Computed values

| Crystal | Space group | System | Method | Result | experiment |
|---|---|---|---|---|---|
| Y2InAlS6 | R3 | - | HSE | calculated band gap 2.92 eV | - |
| CoNiCu4 | P4/mmm | - | r²SCAN | lattice parameter a 2.476 angstrom; c-axis length 10.92 angstrom; ρ_calc 9.218 g/cc; average nearest-neighbor distance 2.476 angstrom; mean Co–neighbor distance (12 nearest neighbors) 2.524 angstrom | - |
| P | R-3m | +2.4% uniaxial strain along [0001], other dimensions held | PBE0 | calculated band gap 4.48 eV | unstrained P (black phosphorus (orthorhombic, layered), Cmce): band gap = 0.28 eV (12 K, FTIR reflectivity) |
| RuRh5Pt6 | Immm | - | r²SCAN | density of states at the Fermi level with spin-orbit coupling 1.34 per eV per atom; E_coh (SOC) 5.29 eV/atom | - |
| B3N2P | I-4m2 | - | GFN1-xTB (tight binding) | shear modulus (VRH average) 231.2 GPa; Young's modulus (Voigt–Reuss–Hill average) 542.6 GPa; single-crystal elastic constant C11 621.2 GPa; single-crystal elastic constant C12 54.80 GPa; single-crystal elastic constant C13 151.4 GPa | - |
| Rb2CaMgSb2 | P-4m2 | - | r²SCAN | volume 37.5 Å³ per atom | - |
| Li3SmSb2 | P-3m1 | C at the Sb position, in the growth regime where the defect forms most readily | r2SCAN with HSE06 band edges | formation energy ΔE_f with the Fermi level at the center of the bandgap 1.70 eV | - |
| CsAsCl2F2 | Cmcm | - | HSE | magnetic moment per atom 0.00 μB per atom | - |